First-principles data

Crystal; Space group; Case; Theory; Remark; Result; experimental value
n = 3 Ruddlesden-Popper Ca4Ti3O10; -; -; DFT-r2SCAN; -; "Ca phonon band center 209 cm^-1; Ti phonon band center 305 cm^-1; O phonon band center 405 cm^-1"; -
W2MoS5Te; P3m1, no. 156; -; DFT (LDA); doubtful: the gap is so narrow that the bands may be inverted; hole conductivity effective mass (directional harmonic mean) 0.999 m₀; -
CsSe3Cl; R3m; -; DFT-PBEsol; -; frequency of the lowest Γ-point optical mode (negative values denote imaginary frequencies) -54.56 cm^-1; -
C8H20AlNO; P-1; -; DFT-r2SCAN; -; electronic band gap at the r2SCAN level without SOC 5.02 eV; -
Sr6AlIr2O12; C2/m, no. 12; -; DFT-r2SCAN; -; "Sr root mean square displacement (1D RMSD) at 298 K 0.077 angstrom; Al root mean square displacement (1D RMSD) at 298 K 0.063 angstrom; Ir root mean square displacement (1D RMSD) at 298 K 0.050 angstrom; O root mean square displacement (1D RMSD) at 298 K 0.089 angstrom"; -
Cu2InAlTe4; I-4, no. 82; -; r²SCAN+rVV10; -; specific heat cv at 298 K 0.244 kJ/(kg K); -
LaNiSn; C2/m, no. 12; -; DFT-r2SCAN; -; "Sn 5s orbital occupancy per atom 1.4; occupied Sn 5s band center relative to the Fermi level -7.82 eV; Sn 5p orbital occupancy per atom 2.9; occupied Sn 5p band center relative to the Fermi level -2.67 eV"; -
RbLiBrCl; Cmcm, no. 63; -; r²SCAN+rVV10; -; "hole mass parallel to the c-axis 1.2 m₀; hole mass along the b-axis 3.4 m₀; hole effective mass along the a axis 4.7 m₀"; -
Sc5SbTe4; I4/m, no. 87; -; r²SCAN+rVV10; -; "shear modulus G 35.1 GPa; elastic modulus (E) 90.2 GPa; transverse contraction ratio 0.28; volumetric mass density 5.65 g cm⁻³; incompressibility K 69.7 GPa; elastic anisotropy (universal index) 2.0"; -
Sr3Ca5N4Se; Cm, no. 8; -; r²SCAN+D3(BJ)-ATM; -; ΔHf -1.0 eV atom⁻¹; -
Si; P21/m; -; DFT-HSE06; -; "calculated Eg (direct) 1.38 eV; calculated band gap in the presence of spin-orbit coupling 1.38 eV"; "Si (diamond cubic, Fd-3m): band gap 1.1 eV; Si (phase not stated): smallest direct gap 3.4 eV (4.2 K, at the Γ point)"
Sr7Hf(BO3)6; R-3; Hf vacancy; r²SCAN with HSE06 band edges; further charges may be stable; "(3-/4-) defect level above the top of the valence band 2.93 eV; (3-/4-) defect level below the bottom of the conduction band 3.19 eV"; -